At the hybrid DFT (HSE06) level, the indium gallium phosphide InGa$_{2}$P$_{3}$ [#156] ((0001)-plane biaxial strain: +1.6%) shows a calculated VBM–CBM gap of 1.74 eV.
At the DFT (r2SCAN) level, CaMoON$_{2}$ [#1] shows a m$_{e}$* of 0.80 m0.
According to r2SCAN+U+rVV10, the cesium promethium manganese bromide CsPmMnBr$_{6}$ [#149] has an average volume per atom of 39.5 A^3/atom.
In the lab, Nb2C (P-31m) shows a = 5.417, c = 4.972 Å (hexagonal). In the lab, Nb2C (Fe2N type, P63/mmc) shows a density of 7800 kg/m³. At the DFT (r2SCAN) level, β-Nb2C [P-31m] shows a unit cell dimension a of 5.430 Å, a unit-cell parameter c of 4.945 Å, a crystal density of 7.803 g/cm³, an average nearest-neighbor distance of 2.188 Å, a minimum distance from Nb to its nearest neighbors of 2.185 Å and a longest Nb bond length in the first coordination shell of 2.209 Å.
According to DFT (r2SCAN), the zirconium iron germanide ZrFe$_{6}$Ge$_{6}$ [#191] has a reflectance at 450 nm of 47 %, a reflectance at 550 nm of 51 %, a reflectance at 633 nm of 53 % and a reflectance at 650 nm of 52 %.
At the DFT (r2SCAN) level, the nickel indium carbide Ni$_{6}$In$_{2}$C [#225] shows a Fermi-level density of states of 0.76 per eV per atom.
According to r2SCAN+U, the zinc indium vanadium oxide ZnIn$_{2}$VO$_{6}$ [#1] has an averaged Zn self-IFC of 149 N/m, an averaged In self-IFC of 264 N/m, an averaged V self-IFC of 386 N/m and an averaged O self-IFC of 200 N/m.
At the r2SCAN+rVV10 level, the yttrium mercury telluride Y$_{7}$Hg$_{2}$Te$_{2}$ [#44] (remark: the magnetic order is undecided) shows a magnetic moment of 0.00 Bohr magnetons per atom.
According to DFT (r2SCAN), the tantalum nickel silicide Ta$_{3}$Ni$_{2}$Si [#227] has a formation energy of -0.43 eV/atom.
According to HSE06+BSE, the beryllium zinc selenide Be$_{3}$ZnSe$_{4}$ [#215] has a n$_{BSE}$(589 nm) of 2.673.
At the r2SCAN+rVV10 level, Li2Pb2US6 [No. 12] shows a ΔE$_{hull}$ of 60 meV per atom, an atomisation energy per atom of 4.20 eV/atom, a crystal density of 5.35 g/cm³ and a formation enthalpy with spin-orbit coupling of -1.092 eV/atom.
According to r2SCAN with HSE06 band edges, Si on Sb's site in Ca2Sb2O7 [Imma] (site 4d at 0.25 0.25 0.75) (remark: further charges may be stable) has a transition level ε(0/-1) measured from the VBM of 1.41 eV and a transition level ε(0/-1) measured down from the CBM of 2.38 eV.
At the HSE06 + spin-orbit coupling level, conduction electrons in Cs$_{2}$TiF$_{6}$ (cesium hexafluorotitanate) [#225] (remark: The electrons are so heavy that they may hop rather than move in bands, which the calculation assumes) shows a max. power factor/τ (T = 300 K) of 3.0 ×10¹⁰ W/(m K² s), a max. power factor/τ (T = 600 K) of 1.8 ×10¹⁰ W/(m K² s) and a max. power factor/τ (T = 900 K) of 1.2 ×10¹⁰ W/(m K² s).
At the HSE06+D3(BJ) level, a selenium atom occupying a sulfur lattice site (SeS) (site 3 of 4) in niobium molybdenum rhenium sulfide Nb$_{2}$MoReS$_{8}$ [#44] (1 of 16 replaced) (remark: doubtful: the average over energy may be far from the value at the Fermi level itself, and can even change the other way) shows a mean density of states in a window of roughly ±0.4 eV centred on E$_{F}$ of 0.309 states/eV per atom.
At the hybrid DFT (HSE06) level, interstitial Cd in CdS [P63mc] (remark: further charges may be stable) shows a transition level ε(+2/+1) measured from the VBM of 1.95 eV, a transition level ε(+2/+1) measured down from the CBM of 0.23 eV, a transition level ε(+1/0) measured from the VBM of 2.12 eV and a transition level ε(+1/0) measured down from the CBM of 0.06 eV.
Measurements on ZnGeN2 (Pna21) find a band gap of 3.2 eV (powder, diffuse reflectance at room temperature). At the DFT-LDA level, ZnGeN$_{2}$ (zinc germanium nitride) [#194] shows a calculated VBM–CBM gap of 0.00 eV.
According to r2SCAN+U, the strontium iron scandium oxide Sr$_{2}$FeScO$_{5}$ [#36] has a principal component of the electric field gradient at the iron site of 4.03 ×10²¹ V/m², a Fe-site field-gradient asymmetry parameter of 0.04, a principal component of the electric field gradient at the scandium site of -4.13 ×10²¹ V/m², a Sc-site field-gradient asymmetry parameter of 0.49, an unsigned quadrupole coupling constant (QCC) of Sc of 22.0 MHz and a highest nuclear quadrupole resonance frequency of scandium of 4.60 MHz.
At the DFT (r2SCAN) level, the palladium indium antimonide Pd$_{5}$In$_{2}$Sb [#139] shows a CIELAB lightness L* of 78, an a* of 1, a CIELAB b* of 8 and a CIELAB chroma of 8.
At the DFT (r2SCAN) level, ordered TiPtNiIn$_{0.5}$Al$_{0.5}$ [#115] shows a lowest zone-centre optic mode frequency (negative when imaginary) of 63.64 1/cm.
According to r2SCAN shifted to the HSE06 gap, the potassium rhenium oxide K$_{2}$ReO$_{4}$ [#12] has a calculated energy difference ΔE (absorption onset minus band gap) of 0.13 eV, an absorption threshold for vertical transitions at α = 10 μm⁻¹ of 2.48 eV, a 589 nm absorption coefficient due to k-conserving transitions of 0.00 per μm and an ideal solar conversion efficiency of a 0.5 micron thick PV cell without phonon-assisted absorption of 9.4 %.
At the hybrid DFT (HSE06) level, Nb2CoIr3 [R-3m] (remark: doubtful: the cell isn't fully relaxed) shows a lowest zone-centre optic mode frequency (negative when imaginary) of -89.69 1/cm.
At the DFT (r2SCAN) level, the magnesium copper germanide Mg$_{3}$Cu$_{4}$Ge$_{4}$ [#71] shows a Fermi-level density of states of 0.28 per eV per atom.
At the hybrid DFT (HSE06) level, a tantalum atom occupying a hafnium site (TaHf) in non-crystalline La$_{2}$Hf$_{2}$O$_{7}$ (average over sites) (remark: this method failed its lab check; a learned potential made the glass) shows a transition level ε(+1/0) measured from the VBM of 4.42 eV, a transition level ε(+1/0) measured down from the CBM of 0.91 eV, a transition level ε(0/-1) measured from the VBM of 4.41 eV, a transition level ε(0/-1) measured down from the CBM of 0.92 eV, a transition level ε(+1/-1) measured from the VBM of 4.41 eV and a transition level ε(+1/-1) measured down from the CBM of 0.92 eV.
According to rev-vdW-DF2, Ca$_{3}$BN$_{3}$ [#123] has a lowest zone-centre optic mode frequency (negative when imaginary) of 113.1 1/cm.
According to HSE06 (on a learned potential's structures, which DFT didn't relax again where its forces were small, with any size correction from that potential's own relaxations, and in HSE06's lattice), FeGeSbO$_{6}$ [#163] (remark: here with no correction for the supercell's size) has an activation energy for oxygen migration by the vacancy mechanism along the most favourable path, calculated with HSE06 of 1.55 eV.
At the r2SCAN+rVV10 level, a bilayer with PtSeS on top of BiOBr shows an E$_{bind}$ of 12.48 meV/Å², an interfacial distance of 3.422 Å and an interface dipole barrier of 0.073 eV.
According to DFT (r2SCAN), KBiP2S6 [No. 4] has an elastic constant C$_{11}$ of 34.7 GPa, an elastic constant C$_{12}$ of 9.1 GPa, an elastic constant C$_{13}$ of 12.4 GPa, an elastic constant C$_{22}$ of 18.5 GPa, an elastic constant C$_{23}$ of 12.7 GPa and an elastic constant C$_{33}$ of 27.2 GPa.
At the r2SCAN shifted to the HSE06 gap level, the potassium copper mercury fluoride K$_{2}$CuHgF$_{6}$ [#87] shows a real part of the refractive index at 589 nm with the electric field perpendicular to c of 1.58 and a RI at 589 nm (along c) of 1.67.
At the HSE06+BSE level, Cs2TlCl5 [I4mm] shows a binding energy of the first direct exciton of 1.689 eV and an E$_{opt}$ (first bright exciton) of 2.313 eV.
At the r2SCAN+rVV10 level, the thallium protactinium plutonium sulfide Tl$_{2}$PaPuS$_{4}$ [#10] shows a Fermi-level density of states of 0.30 per eV per atom.
According to hybrid DFT (HSE06), the (010) surface of indium aluminum antimonide In$_{2}$AlSb$_{3}$ [#8] (film 11.5 angstroms in thickness) has a mean density of states in a window of roughly ±0.2 eV centred on E$_{F}$ of 0.359 states/eV per atom.
At the DFT (r2SCAN) level, Lu$_{3}$Ni$_{8}$Al intermetallic [#194] shows a CIELAB lightness L* of 81, an a* of -1, a CIELAB b* of 4 and a CIELAB chroma of 4.